DFT results

At the PBEsol level, MnTe (I4/m) shows a net magnetization of 1.31 Bohr magnetons per atom.
According to r2SCAN, Nb2Pd9Sb (P4/mmm) has a Nb-site Vzz of 0.21 ×10²¹ V/m², a η of the EFG at Nb of 0.00, a magnitude of the Nb quadrupole coupling constant of 1.60 MHz, a max. NQR freq. (Nb) of 0.266 MHz, a Sb-site Vzz of -1.23 ×10²¹ V/m² and a η of the EFG at Sb of 0.00.
According to r2SCAN, TiAsTe (Immm) has an interband contribution to ε2 at 3 eV of 24 and an interband contribution to ε2 at 5 eV of 9.3.
According to r2SCAN+rVV10, AgIn5Se8 (P-42m) (at 600 K) has a phonon frequency at which cumulative κ_lat reaches 50% of the total of 29 1/cm and a phonon frequency at which cumulative κ_lat reaches 90% of the total of 67 1/cm.
At the r2SCAN level, TaSi2 (Fddd) shows a longest Ta bond length in the first coordination shell of 3.252 Å.
At the r2SCAN level, Ta2MnCoIr2Zn2 (P-4m2) shows a size of the spin moment per manganese atom with spin-orbit interaction included of 3.52 Bohr magnetons, a size of the spin moment per cobalt atom with spin-orbit interaction included of 1.68 Bohr magnetons and a total spin moment M_spin with spin–orbit coupling (SOC) of 1.74 μB per formula unit.
At the r2SCAN + spin-orbit coupling level, half-Heusler VCoSn (F-43m) (remark: The undoped crystal's own electrons and holes change the coefficient by 10 μV/K or more up to 10¹⁸ per cm³ at 600 K and up to 10¹⁹ at 900 K, and the second set's often at heavier doping and lower temperature too. Those values hang on the gap, and on giving electrons and holes the same relaxation time) shows an intrinsic electrical conductivity divided by the relaxation time at 600 K of 0.0062 ×10¹⁸ per Ω m s and an intrinsic electrical conductivity divided by the relaxation time at 900 K of 0.17 ×10¹⁸ per Ω m s.
At the r2SCAN level, CsCl-type CdEu shows an intensity reflection coefficient at 450 nm of 49 %, an intensity reflection coefficient at 550 nm of 44 %, an intensity reflection coefficient at 633 nm of 46 % and an intensity reflection coefficient at 650 nm of 48 %.
Experiment gives Co3Sb4O6F6 (I-43m) a volume of 14.38 Å³/atom (293 K, diffraction). According to r2SCAN+U, Co3Sb4O6F6 (R3) has a mean atomic volume of 14.4 Å³/atom.
At the HSE06 level, AlBa2AsSe5 (Pnma) shows a calculated min. direct gap of 2.98 eV and a calculated band gap in the presence of spin-orbit coupling of 2.83 eV.
At the r2SCAN level, VPd5 (I41/amd) shows a mean atomic volume of 14.7 Å³/atom.
At the r2SCAN+rVV10 level, Ca3P2 (Ia-3) (absolute temperature 300 K) shows a lattice component of thermal conductivity (κl) of 4.5 W m⁻¹ K⁻¹, a lattice thermal conductivity κ_pure of isotopically pure material of 4.8 W m⁻¹ K⁻¹, a lattice thermal conductivity including grain-boundary scattering (100 nm grains) of 2.9 W m⁻¹ K⁻¹, a lattice heat diffusivity of 3.5 mm²/s, an isochoric volumetric heat capacity of 1.28 MJ/(m³ K) and a heat-capacity-weighted relative anharmonic linewidth (% of phonon frequency) of 0.96.